compound, source, volume of the unit cell
"MnCO3 (G0_1 (calcite type), R-3c, hexagonal axes, Z = 6)", measured, "305.8 Å³, or 10.19 Å³ per atom"
"MgAg3 (Pm-3m, Z = 1, diffraction)", measured, "69.38 Å³, or 17.34 Å³ per atom"
"La3CuSiS7 (La3CuSiS7 type, P63, 24 atoms per cell)", measured, "533.4 Å³, or 22.22 Å³ per atom"
"OsO2 (P42/mnm, Z = 2)", measured, "64.48 Å³, or 10.75 Å³ per atom"
"Cs2UBr4O2 (P21/c, 18 atoms per cell, 100 K, diffraction)", measured, "594.5 Å³, or 33.03 Å³ per atom"
"HgI (I4/mmm, 8 atoms per cell, diffraction)", measured, "283.1 Å³, or 35.39 Å³ per atom"
"FeCu2Al7 (tetragonal, P4/mnc, 40 atoms per cell, X-ray diffraction)", measured, "590.3 Å³, or 14.76 Å³ per atom"
"NbFeTe2 (orthorhombic LT phase, Pmna, 16 atoms per cell, single crystal, Pncm setting, single-crystal XRD)", measured, "359 Å³, or 22.44 Å³ per atom"